First-principles data

Within DFT (PBEsol), L21 ScCu2Ga is found to have a stiffness matrix element C44 of 64.92 GPa, a νH of 0.339, a longitudinal sound velocity vl (polycrystalline) of 5.012 km s⁻¹, a polycrystalline transverse sound velocity of 2.476 km s⁻¹ and a θD from elastic constants of 341.7 K. Within DFT (PBEsol), RbO3Cl [R3m] is found to have a lowest q = 0 optical phonon frequency ν_opt (minus sign if imaginary) of 74.11 cm^-1. AuTe2Br [Cmcm] was studied in r2SCAN+rVV10, where its average volume per atom equals 28.8 Å³ per atom. Within r2SCAN+rVV10, Lu3Ni3Pb2 [Cmcm] (wavelength: 633, thickness: 10) is found to have a minimum ħω_p over polarizations of 1.82 eV, a principal plasma energy ratio ħω_p,mid/ħω_p,max of 0.78, a power reflection coefficient at 633 nm of 59 %, a plasmonic quality factor −ε1/ε2 at 633 nm of 0.30, a L* colour parameter of 79 and an a* value of 1. Within r2SCAN+rVV10, CsPdCl3 [Ibam] is found to have a magnetic moment of 0.00 Bohr magnetons per atom. When CaNb2O4 (Pbcm) is measured, the volume is 12.55 Å³/atom (diffraction). CaNb2O4 [Pbcm, #57] was studied in r2SCAN meta-GGA, where its average volume per atom equals 12.6 Å³ per atom. Within r2SCAN meta-GGA, Hf2Mo3Ge [P63/mmc] is found to have a magnetic moment of 0.00 Bohr magnetons per atom. In experiments on ZnTe (F-43m), the band gap is 2.25 eV (sphalerite, at Γ). Within HSE06 hybrid DFT, ZnTe [F-43m, #216] is found to have a calculated direct gap Eg,dir of 2.262 eV. Within PBE+D3(BJ), a sheet of Ga4SeS3 [Cm] (3 layers) is found to have a me* of 0.19 mₑ. Within DFT (PBEsol), YCd [Pm-3m, #221] is found to have a compression modulus of 64 GPa. Within r2SCAN+rVV10, NbReO4Cl4 [C2] is found to have an average volume per atom of 20.9 Å³ per atom. Fe2IrPd5 [I4/mmm, #139] (at 8 GPa) was studied in DFT (PBE), where its average volume per atom equals 14.0 Å³ per atom. trigonal Mg3As2 was studied in PET-OMAD-S (machine-learned potential), where its GH equals 24.57 GPa, its isotropic Young's modulus in the Voigt–Reuss–Hill (VRH) scheme equals 64.02 GPa, its stiffness matrix element C11 equals 97.12 GPa, its stiffness matrix element C12 equals 44.99 GPa, its stiffness matrix element C13 equals 29.91 GPa and its stiffness matrix element C33 equals 86.04 GPa. Within HSE06 hybrid DFT, CsLi(N3)2 [P21/c] is found to have a calculated minimum direct band gap of 5.91 eV. TlYS2 [R-3m] (on the lattice of KYS2) was studied in PET-OMAD-S (machine-learned potential) (remark: without LO-TO splitting), where its highest optical phonon frequency at Γ equals 262 cm^-1. Measurements on MgGeN2 (Pna21) find a band gap of 4.28 eV (film, optical transmittance). MgGeN2 [Pmc21, #26] was studied in evGW0, where its calculated electronic band gap equals 4.12 eV. Within DFT-LDA, D022 TaNi3 [I4/mmm, #139] is found to have a D(E) averaged from about 0.2 eV below to about 0.2 eV above EF of 0.355 states/eV per atom and an average electron speed at the Fermi level of 4.569 10⁵ m/s. Within r2SCAN meta-GGA, Cu3FeS8 [R-3, #148] is found to have a hyperbolic window width ΔE of 0.00 eV, a chroma √(a*² + b*²) of 7, a L* colour parameter of 59, an a* value of 6, a b* value of -4 and a minimum ħω_p over polarizations of 3.23 eV. In experiments on Bi4Te2S (R-3m), the density is 8.39 g/cm³ (joséite-B, calculated from measured cell, X-ray cell). Within rev-vdW-DF2, joséite-B (Bi4Te2S) is found to have a density ρ of 8.24 g/cm³ and an electronic density of states at the Fermi level N(EF) of 0.02 per eV per atom. Within r2SCAN meta-GGA, Gd2AgAu2 [Immm, #71] is found to have a largest atomic magnetic moment of 7.20 μB, a magnetization of 1.53 T, an absolute DOS spin polarization at EF of 24 % and an energy gain of the FM state over the most stable alternative spin configuration of 34 meV per magnetic atom. Measurements on Dy2AuAl6Si4 (R-3m) find a volume of 19.61 Å³/atom (293 K, diffraction). Dy2AuAl6Si4 [R-3m, #166] was studied in DFT (PBE), where its average volume per atom equals 19.8 Å³ per atom. CsCu2I3 [I-4, #82] was studied in r2SCAN+rVV10, where its formation energy equals -0.71 eV per atom. Ca2AuPb [P4/mmm, #123] was studied in r2SCAN meta-GGA, where its r2SCAN plasma frequency equals 5.98 eV, its electrical resistivity of a square nanowire 8 nm wide at 300 K (r2SCAN) equals 16.5 micro-ohm cm, its r2SCAN electron-phonon resistivity at 77 K in the Ziman approximation equals 3.52 micro-ohm cm, its temperature coefficient of resistivity (TCR) due to electron-phonon scattering at 300 K, calculated with r2SCAN equals 0.34 % per K, its Drude momentum relaxation time at T = 300 K calculated with r²SCAN equals 8.9 fs and its resistivity anisotropy ρ_max/ρ_min equals 2.75. RhAs [P63/mmc] was studied in r2SCAN meta-GGA, where its formation energy equals -0.45 eV per atom.